β-GaAlO$_3$ | HSE06 | calculated smallest direct band-gap energy E$_g$,dir 5.22 eV | mass density 4.88 g/cm³ | E$_{hull}$ (compound itself excluded from the hull) 1 meV atom⁻¹; vs experiment: GaAlO3 (alloy, R-3c): band gap = 6.45 eV (film, XPS energy-loss onset)
Cd$_2$ZnTe$_3$ [P3m1] | AM05 (remark: doubtful: it includes the strain energy of another functional's geometry) | heat of formation -0.30 eV atom⁻¹
ZrSnS$_4$ [P2/m], nanosheet, 2 layers | rev-vdW-DF2 | cleavage energy 0.37 J m⁻²
HgCdS$_2$ [P3m1] | r2SCAN+rVV10 | mass density 6.18 g/cm³ | E$_{hull}$ (compound itself excluded from the hull) 25 meV atom⁻¹ | E$_{coh}$ per atom 2.55 eV atom⁻¹
KRuO$_3$ [R$\bar{3}$] | HSE06 | volume per atom 14.5 Å3/atom
Dion–Jacobson CsBa$_2$Ta$_3$O$_{10}$ | HSE06 | calculated smallest direct band-gap energy E$_g$,dir 3.86 eV | mass density 7.36 g/cm³ | E$_{hull}$ (compound itself excluded from the hull) -4 meV atom⁻¹
MgCdPtO$_4$ [Imma], temperature: 300 | Boltzmann equation in PET-MAD, on a structure that the potential relaxed and DFT didn't | average lattice thermal conductivity at 300 K from the Boltzmann transport equation with a machine-learned potential 12.38 W m-1 K-1 | MLIP-BTE lattice thermal conductivity κ$_L$ in the best-conducting direction at 300 K 17.15 W m-1 K-1 | MLIP-BTE phonon thermal conductivity at 300 K, minimised over all directions 9.64 W m-1 K-1 | anisotropy factor κ$_{lat}$(max)/κ$_{lat}$(min) at T = 300 K from the BTE with MLIP force constants 1.78 | isotropic average of κ$_l$ at 300 K in the absence of isotopic disorder (MLFF-based Boltzmann transport calculation) 12.64 W m-1 K-1 | MLIP-BTE average phonon linewidth normalized by frequency at 300 K 1.2 %
BaSiF$_6$ [P6$_3$mc] | r2SCAN | mass density 3.93 g/cm³ | E$_{coh}$ per atom 5.32 eV atom⁻¹; vs experiment: BaSiF6 (rhombohedral, R-3m): density = 4.29 g/cm³
TaTiMo [P3m1] | PBEsol | density of states within about 0.2 eV of the Fermi energy 1.126 states/eV per atom | modulus of rigidity (Hill average) 62.37 GPa | modulus of elasticity (Hill average) 168.9 GPa | C$_{11}$ 269.2 GPa | C$_{12}$ 178.6 GPa | C$_{13}$ 146.7 GPa
Ga$_2$AsSeI [Pmn2$_1$] | r2SCAN, averaged at 300 K | mean hole effective mass m$_h$* 0.83 mₑ
K$_3$BN$_2$ [Pnnm] | r2SCAN+rVV10 | net spin moment 0.00 μB/atom
AlAsO$_4$ [P3$_1$21] | at 0 K, r2SCAN | max. clamped EO coefficient r$_{ij}$ 0.67 pm/V | clamped n³r along the optimal direction 2.7 pm/V | maximum clamped n³r/ε (ε along the applied field) 0.55 pm/V